With r2SCAN+rVV10, we obtain for monoclinic BaRuCl6 [C2/c] an antiferromagnetic transition temperature of 29 K, a magnetic transition temperature (MFA) of 41 K, a Weiss temperature of -36 K, a magnon band width of 12 meV, a maximum magnon velocity of 7.2 km s⁻¹ and a spin-wave velocity along the slowest direction of 4.0 km s⁻¹. With r2SCAN+rVV10, we obtain for triclinic Na2AgSnCl8 [P-1] an antiferromagnetic transition temperature of 23 K, a magnetic transition temperature (MFA) of 33 K, a Weiss temperature of -34 K, a magnon band width of 17 meV, a maximum magnon velocity of 16 km s⁻¹ and a spin-wave velocity along the slowest direction of 4.4 km s⁻¹. Calculations on monoclinic AgRuVO6 [C2/c] with r2SCAN yield an antiferromagnetic transition temperature of 267 K, a magnetic transition temperature (MFA) of 345 K, a Weiss temperature of -104 K, a magnon band width of 336 meV, a maximum magnon velocity of 38 km s⁻¹ and a spin-wave velocity along the slowest direction of 24 km s⁻¹. Calculations on tetragonal Ba2CuTeO6 [I4/mmm] with r2SCAN+U yield an antiferromagnetic transition temperature of 53 K, a magnetic transition temperature (MFA) of 100 K, a Weiss temperature of -82 K, a magnon band width of 56 meV, a maximum magnon velocity of 31 km s⁻¹ and a spin-wave velocity along the slowest direction of 3.1 km s⁻¹. With r2SCAN+U, we obtain for NaCaMgFeSi4O12 [C2] an antiferromagnetic transition temperature of 10 K, a magnetic transition temperature (MFA) of 17 K, a Weiss temperature of -16 K, a magnon band width of 1.9 meV, a maximum magnon velocity of 1.3 km s⁻¹ and a spin-wave velocity along the slowest direction of 0.29 km s⁻¹. With r2SCAN, we obtain for BaMnGa2Ge [P4/mmm] an antiferromagnetic transition temperature of 971 K, a magnetic transition temperature (MFA) of 1320 K, a Weiss temperature of -1070 K and a magnon band width of 376 meV. Calculations on orthorhombic NaTiF4 [Pbcn] with r2SCAN+U yield an antiferromagnetic transition temperature of 9.6 K, a magnetic transition temperature (MFA) of 22 K, a Weiss temperature of -21 K, a magnon band width of 11 meV, a maximum magnon velocity of 5.0 km s⁻¹ and a spin-wave velocity along the slowest direction of 0.10 km s⁻¹. Calculations on orthorhombic Ba2MoO4 [Immm] with r2SCAN yield an antiferromagnetic transition temperature of 283 K, a magnetic transition temperature (MFA) of 700 K, a magnon band width of 290 meV and a maximum magnon velocity of 66 km s⁻¹. Calculations on orthorhombic Fe(N2H4)(PO4) [Pccn] with r2SCAN yield an antiferromagnetic transition temperature of 71 K, a magnetic transition temperature (MFA) of 115 K, a Weiss temperature of -168 K, a magnon band width of 14 meV, a maximum magnon velocity of 8.5 km s⁻¹ and a spin-wave velocity along the slowest direction of 3.6 km s⁻¹. With r2SCAN+U+rVV10, we obtain for tetragonal FePdBr4 [I-4] an antiferromagnetic transition temperature of 33 K, a magnetic transition temperature (MFA) of 43 K, a Weiss temperature of -44 K, a magnon band width of 5.6 meV and a maximum magnon velocity of 3.0 km s⁻¹. Calculations on MnGa2S4 [C2/c] with r2SCAN yield an antiferromagnetic transition temperature of 32 K, a magnetic transition temperature (MFA) of 51 K, a Weiss temperature of -77 K, a magnon band width of 7.3 meV, a maximum magnon velocity of 2.7 km s⁻¹ and a spin-wave velocity along the slowest direction of 1.6 km s⁻¹. When it is measured, the Néel temperature is 23.5 K (alpha, monoclinic) and the Curie-Weiss temperature is -50 K (alpha, monoclinic). Calculations on orthorhombic KMnCl3 [Pnma] with r2SCAN+U yield an antiferromagnetic transition temperature of 77 K, a magnetic transition temperature (MFA) of 111 K, a Weiss temperature of -131 K, a magnon band width of 11 meV and a maximum magnon velocity of 5.1 km s⁻¹. In the lab, it shows a Néel temperature of 100 K (roughly). In the lab, KMnCl3 (β) shows a Curie-Weiss temperature of 1.5 K (fit above 24.3 K). Calculations on monoclinic HfMoO4 [C2/m] with r2SCAN+U yield an antiferromagnetic transition temperature of 63 K, a magnetic transition temperature (MFA) of 163 K and a Weiss temperature of 134 K. With r2SCAN+U, we obtain for monoclinic CaLaAgFeO6 [Pc] an antiferromagnetic transition temperature of 14 K, a magnetic transition temperature (MFA) of 28 K, a Weiss temperature of -41 K, a magnon band width of 4.5 meV, a maximum magnon velocity of 3.5 km s⁻¹ and a spin-wave velocity along the slowest direction of 0.72 km s⁻¹. Calculations on Ca2CoSi2O7 [P-421m] with r2SCAN+U yield an antiferromagnetic transition temperature of 6.7 K, a magnetic transition temperature (MFA) of 13 K, a Weiss temperature of -13 K, a magnon band width of 2.3 meV, a maximum magnon velocity of 1.3 km s⁻¹ and a spin-wave velocity along the slowest direction of 0.15 km s⁻¹. Experimentally, it has a Néel temperature of 5.7 K. Calculations on tetragonal Ca3Cu2O4Cl2 [I4/mmm] with r2SCAN yield an antiferromagnetic transition temperature of 262 K, a magnetic transition temperature (MFA) of 439 K, a Weiss temperature of -308 K, a magnon band width of 548 meV and a maximum magnon velocity of 170 km s⁻¹. With r2SCAN, we obtain for monoclinic Ca4FeGa3O10 [P21/c] an antiferromagnetic transition temperature of 51 K, a magnetic transition temperature (MFA) of 114 K, a Weiss temperature of -108 K, a magnon band width of 12 meV and a maximum magnon velocity of 7.2 km s⁻¹. Calculations on Tl2HgPdF6 [Fm-3m] with r2SCAN yield an antiferromagnetic transition temperature of 70 K, a magnetic transition temperature (MFA) of 161 K, a Weiss temperature of -407 K, a magnon band width of 77 meV, a maximum magnon velocity of 51 km s⁻¹ and a spin-wave velocity along the slowest direction of 15 km s⁻¹.